Calculated properties

orthorhombic Mn2Pd5Sb (space group #55)
functional: DFT (r2SCAN)
energy above the hull (EAH): 18 meV atom⁻¹
cohesive energy: 4.16 eV atom⁻¹
electronic DOS g(E_F): 0.40 per eV per atom
γ_bare: 7.44 mJ/(mol K²)
theoretical density: 10.05 g/cm³
E_form (SOC): -0.470 eV atom⁻¹

orthorhombic BMgRh3 (space group #44)
functional: DFT (r2SCAN)
energy above the hull (EAH): 72 meV atom⁻¹
cohesive energy: 5.23 eV atom⁻¹
electronic DOS g(E_F): 0.76 per eV per atom
γ_bare: 9.00 mJ/(mol K²)
theoretical density: 8.66 g/cm³

cubic ordered Mg0.5Zn0.5 (space group #221)
functional: DFT (r2SCAN)
energy above the hull (EAH): 55 meV atom⁻¹
cohesive energy: 1.66 eV atom⁻¹
electronic DOS g(E_F): 0.29 per eV per atom
γ_bare: 0.68 mJ/(mol K²)
theoretical density: 4.29 g/cm³

monoclinic PSc3Se2 (space group #12)
functional: DFT (r2SCAN)
energy above the hull (EAH): 1 meV atom⁻¹
cohesive energy: 5.28 eV atom⁻¹
electronic DOS g(E_F): 0.47 per eV per atom
γ_bare: 6.72 mJ/(mol K²)
theoretical density: 4.50 g/cm³

orthorhombic InMgSn3 (space group #40)
functional: DFT (r2SCAN)
energy above the hull (EAH): 117 meV atom⁻¹
cohesive energy: 2.74 eV atom⁻¹
electronic DOS g(E_F): 0.36 per eV per atom
γ_bare: 4.20 mJ/(mol K²)
theoretical density: 5.69 g/cm³
E_form (SOC): 0.038 eV atom⁻¹

monoclinic Ba2NiSb2 (space group #12)
functional: r2SCAN+rVV10
energy above the hull (EAH): 89 meV atom⁻¹
cohesive energy: 3.89 eV atom⁻¹
electronic DOS g(E_F): 0.60 per eV per atom
γ_bare: 7.15 mJ/(mol K²)
theoretical density: 5.95 g/cm³
E_form (SOC): -0.905 eV atom⁻¹

tetragonal Ru2ScTa (space group #123)
functional: DFT (r2SCAN)
energy above the hull (EAH): 20 meV atom⁻¹
cohesive energy: 6.80 eV atom⁻¹
electronic DOS g(E_F): 0.19 per eV per atom
γ_bare: 1.80 mJ/(mol K²)
theoretical density: 11.2 g/cm³
E_form (SOC): -0.665 eV atom⁻¹

LaYNi2Si4 (space group Amm2)
functional: DFT (r2SCAN)
energy above the hull (EAH): 8 meV atom⁻¹
cohesive energy: 5.35 eV atom⁻¹
electronic DOS g(E_F): 0.36 per eV per atom
γ_bare: 6.80 mJ/(mol K²)
theoretical density: 5.56 g/cm³

orthorhombic CuPt6Zn5 (space group #71)
functional: DFT (r2SCAN)
energy above the hull (EAH): 0.0 meV atom⁻¹
cohesive energy: 4.35 eV atom⁻¹
electronic DOS g(E_F): 0.23 per eV per atom
γ_bare: 6.6 mJ/(mol K²)
theoretical density: 15.41 g/cm³
E_form (SOC): -0.536 eV atom⁻¹

rhombohedral O12Rb2ScTe3 (space group #166)
functional: DFT (r2SCAN)
energy above the hull (EAH): 6 meV atom⁻¹
cohesive energy: 4.19 eV atom⁻¹
electronic DOS g(E_F): 0.30 per eV per atom
γ_bare: 12.8 mJ/(mol K²)
theoretical density: 4.81 g/cm³
E_form (SOC): -1.595 eV atom⁻¹

hexagonal GaRh2 (space group #194)
functional: DFT (r2SCAN)
energy above the hull (EAH): 67 meV atom⁻¹
cohesive energy: 4.99 eV atom⁻¹
electronic DOS g(E_F): 0.59 per eV per atom
γ_bare: 4.17 mJ/(mol K²)
theoretical density: 11.02 g/cm³

orthorhombic Ga2PdSc6 (space group #71)
functional: DFT (r2SCAN)
energy above the hull (EAH): 54 meV atom⁻¹
cohesive energy: 4.30 eV atom⁻¹
electronic DOS g(E_F): 0.59 per eV per atom
γ_bare: 12.60 mJ/(mol K²)
theoretical density: 4.54 g/cm³

tetragonal Co4Fe (space group #139)
functional: DFT (r2SCAN)
energy above the hull (EAH): 4 meV atom⁻¹
cohesive energy: 4.80 eV atom⁻¹
electronic DOS g(E_F): 0.79 per eV per atom
γ_bare: 9.35 mJ/(mol K²)
theoretical density: 8.67 g/cm³

Ta2Al4C5 (space group R-3m)
functional: DFT (r2SCAN)
energy above the hull (EAH): 44 meV atom⁻¹
cohesive energy: 6.56 eV atom⁻¹
electronic DOS g(E_F): 0.13 per eV per atom
γ_bare: 3.3 mJ/(mol K²)
theoretical density: 7.13 g/cm³
E_form (SOC): -0.343 eV atom⁻¹

hexagonal Ni7Sn (space group #187)
functional: DFT (r2SCAN)
energy above the hull (EAH): 85 meV atom⁻¹
cohesive energy: 4.46 eV atom⁻¹
electronic DOS g(E_F): 1.19 per eV per atom
γ_bare: 22.48 mJ/(mol K²)
theoretical density: 9.45 g/cm³
E_form (SOC): 0.018 eV atom⁻¹

tetragonal BaGe3Pd (space group #107)
functional: DFT (r2SCAN)
energy above the hull (EAH): 0.0 meV atom⁻¹
cohesive energy: 4.14 eV atom⁻¹
electronic DOS g(E_F): 0.35 per eV per atom
γ_bare: 4.10 mJ/(mol K²)
theoretical density: 7.03 g/cm³

tetragonal In3SrZn (space group #107)
functional: DFT (r2SCAN)
energy above the hull (EAH): 0.0 meV atom⁻¹
cohesive energy: 2.51 eV atom⁻¹
electronic DOS g(E_F): 0.24 per eV per atom
γ_bare: 2.80 mJ/(mol K²)
theoretical density: 6.38 g/cm³

trigonal Au2Br9Cs3Pd (space group #164)
functional: r2SCAN+rVV10
energy above the hull (EAH): 22 meV atom⁻¹
cohesive energy: 2.89 eV atom⁻¹
electronic DOS g(E_F): 0.22 per eV per atom
γ_bare: 7.7 mJ/(mol K²)
theoretical density: 5.95 g/cm³
E_form (SOC): -1.031 eV atom⁻¹

tetragonal AlMg3Pd4 (space group #139)
functional: DFT (r2SCAN)
energy above the hull (EAH): 0.0 meV atom⁻¹
cohesive energy: 3.92 eV atom⁻¹
electronic DOS g(E_F): 0.37 per eV per atom
γ_bare: 6.96 mJ/(mol K²)
theoretical density: 7.15 g/cm³

hexagonal In3RuSc3Sn2 (space group #189)
functional: DFT (r2SCAN)
energy above the hull (EAH): 43 meV atom⁻¹
cohesive energy: 4.07 eV atom⁻¹
electronic DOS g(E_F): 0.24 per eV per atom
γ_bare: 5.13 mJ/(mol K²)
theoretical density: 6.80 g/cm³
E_form (SOC): -0.510 eV atom⁻¹

rhombohedral Cu15Ni2Sr2 (space group #166)
functional: DFT (r2SCAN)
energy above the hull (EAH): 46 meV atom⁻¹
cohesive energy: 3.76 eV atom⁻¹
electronic DOS g(E_F): 0.39 per eV per atom
γ_bare: 17.5 mJ/(mol K²)
theoretical density: 7.84 g/cm³

tetragonal As2Co2K (space group #139)
functional: DFT (r2SCAN)
energy above the hull (EAH): 0.0 meV atom⁻¹
cohesive energy: 3.58 eV atom⁻¹
electronic DOS g(E_F): 0.36 per eV per atom
γ_bare: 4.20 mJ/(mol K²)
theoretical density: 5.33 g/cm³
observed: Sommerfeld coefficient 6.9 mJ/(mol K²) (below 5 K, from the heat capacity, on a single crystal)

Ce3TcI3 (space group P21/m)
functional: r2SCAN+rVV10
energy above the hull (EAH): 0.0 meV atom⁻¹
cohesive energy: 4.48 eV atom⁻¹
electronic DOS g(E_F): 0.70 per eV per atom
γ_bare: 11.48 mJ/(mol K²)
theoretical density: 6.09 g/cm³
E_form (SOC): -1.029 eV atom⁻¹

orthorhombic Ce2S5Sn (space group #55)
functional: DFT (r2SCAN)
energy above the hull (EAH): 0.0 meV atom⁻¹
cohesive energy: 4.96 eV atom⁻¹
electronic DOS g(E_F): 0.19 per eV per atom
γ_bare: 3.52 mJ/(mol K²)
theoretical density: 5.22 g/cm³